Calculated properties

## Ge, doped with 10^19.8 cm⁻³ Ga, grown at 600 °C
HSE (25% exact exchange in Si, 33% in Ge) defect energies with mass action results
base-10 logarithm of the hole concentration per cm³: 19.80
decimal logarithm of the solubility in atoms per cubic centimetre: 20.46
supersaturation (μ − μ_sat): -0.353 eV

## Na3TaTe4 (space group P-43m)
r2SCAN+rVV10 results
ΔE_f: -0.68 eV/atom

## Ca4FeO5 (space group C2)
r2SCAN+U results
mean atomic volume: 13.0 Å3/atom

## CaMg2Ni2 (space group I4/mmm)
r2SCAN meta-GGA results
net magnetic moment μ: 0.00 μB/atom

## CrMnGaC (space group P63mc)
DFT (PBE) results
crystal density: 6.99 g cm⁻³
energy above the convex hull of competing phases: -3 meV atom⁻¹
cohesion energy: 4.77 eV/atom
DOS at the Fermi level: 0.48 per eV per atom

## Sr2CaPbO4 (space group Fmm2)
r2SCAN meta-GGA results
electron effective mass m*: 1.25 m_e

## La2ZnNiO5 (space group Ima2)
r2SCAN+U results
crystal density: 6.58 g cm⁻³

## Hf3RuRh2 (space group P-3m1)
r2SCAN meta-GGA results
crystal density: 13.64 g cm⁻³
energy above the convex hull of competing phases: 65 meV atom⁻¹
cohesion energy: 6.90 eV/atom
DOS at the Fermi level: 0.79 per eV per atom

## Na2HgSe2 (space group I4/mmm)
DFT (PBEsol) results
remark: doubtful
hole effective mass m_h* harmonically averaged over directions: 0.935 m_e

## Li2Ge2Se5 (space group C2)
r2SCAN meta-GGA results
crystal density: 4.00 g cm⁻³
energy above the convex hull of competing phases: 28 meV atom⁻¹
cohesion energy: 3.30 eV/atom

## Li5InTe4 (space group I-4)
HSEsol results
ΔE_f: -0.92 eV/atom

## wurtzite InSb (space group P63mc)
HSE06+D3, of the electrons alone, at long wavelengths results
Δn: 0.064
index of refraction: 3.498
expt.: InSb (F-43m): refractive index 4.2 (at 1060 nm, 298 K)

## wurtzite InP (space group P63mc)
DFT (PBEsol) results
computed direct band gap: 0.634 eV
expt.: InP (P63mc): band gap 1.42 eV (nanostructure, 300 K, photoluminescence)

## wulfenite (PbMoO4)
DFT-LDA results
ΔE_f: -2.07 eV/atom
expt.: formation enthalpy -1051.9 kJ/mol (wulfenite, 298.15 K)

## CaAuAs (space group P63/mmc)
r2SCAN meta-GGA results
bulk modulus: 69 GPa

## Lu(OH)3 (space group P1)
HSE06 hybrid DFT results
computed smallest direct band-gap energy E_g,dir: 6.40 eV

## HfNi4B (space group P6/mmm)
r2SCAN meta-GGA results
net magnetic moment μ: 0.00 μB/atom

## La2Be2O5 (space group C2/c)
r2SCAN meta-GGA results
electronic dielectric constant: 4.23
lowest optical phonon frequency at Γ: 56 cm⁻¹
highest phonon frequency at Γ with the non-analytical term correction: 909 cm⁻¹

## WTaCSi (space group P3m1)
DFT (PBE) results
ΔE_f: -0.16 eV/atom

## KTlHfCl6 (space group Pc)
HSEsol results
net magnetic moment μ: 0.00 μB/atom

## Ba2ZnF6 (space group I4/mmm)
r2SCAN meta-GGA results
crystal density: 5.56 g cm⁻³
energy above the convex hull of competing phases: 4 meV atom⁻¹
cohesion energy: 4.87 eV/atom

## Ca2PI (space group R-3m)
r2SCAN+rVV10 results
electron effective mass for density of states calculations: 1.15 m_e
electron effective mass in the lightest direction: 0.45 m_e
m*_e along the heaviest axis: 0.51 m_e
interband spacing to the next-higher band at the electron band edge: 1.45 eV
valence-band DOS effective mass: 2.78 m_e
smallest principal effective mass of holes: 1.67 m_e

## TlCdO2Cl (space group P-3m1)
rev-vdW-DF2 results
ΔE_f: -0.92 eV/atom

## AlB2-type NbB2 (space group P6/mmm)
LDA (VWN)+SOC results
near-Fermi-level density of states (DOS, window half-width ≈ 0.2 eV): 0.343 states/eV per atom
⟨v_F⟩: 8.189 10⁵ m/s

## HfTiN2 (space group P-6m2)
PET-OMAD-S (machine-learned potential) results
elastic stiffness c44: 120.5 GPa
Poisson's ratio (Voigt–Reuss–Hill average): 0.245
polycrystalline P-wave velocity: 6.577 km/s
v_t (polycrystal): 3.821 km/s
Debye temperature from elastic constants: 579.3 K

## Mg3As2 (space group I-42d)
the Wannier-Mott model (on r2SCAN's masses and permittivity) results
exciton radius in the hydrogenic Wannier-Mott model: 22.0 Å
Wannier-Mott exciton binding energy: 0.046 eV

## wurtzite BP
PET-OMAD-S (machine-learned potential) results
mean atomic volume: 11.6 Å3/atom
expt.: BP (F-43m): volume 11.77 Å³/atom (diffraction)

## RbBa4Sb3O (space group I4/mcm)
r2SCAN+rVV10 results
shear modulus: 18 GPa
elastic modulus: 45 GPa

## alpha-Ga, at a pressure of 10 GPa
DFT (PBEsol) results
lowest zone-centre optic mode frequency (negative when imaginary): 85.76 cm⁻¹
electron-phonon coupling strength λ: 0.313
electron MFP at 300 K: 18.04 nm
expt.: Ga (Cmce) at ambient pressure: electron–phonon coupling constant 0.4 (by McMillan's formula, from Tc and Debye temperature, mu* = 0.1)

## TaRuCo2 (space group P4/mmm)
SevenNet-l3i5 (machine-learned potential) results
ΔE_f: -0.23 eV/atom

## LiSi2N3 (space group Pna21)
HSE06 hybrid DFT results
mean atomic volume: 9.5 Å3/atom

## Sr2Mn2CP2 (space group C2/m)
r2SCAN meta-GGA results
crystal density: 3.98 g cm⁻³
cohesion energy: 4.22 eV/atom
DOS at the Fermi level: 0.15 per eV per atom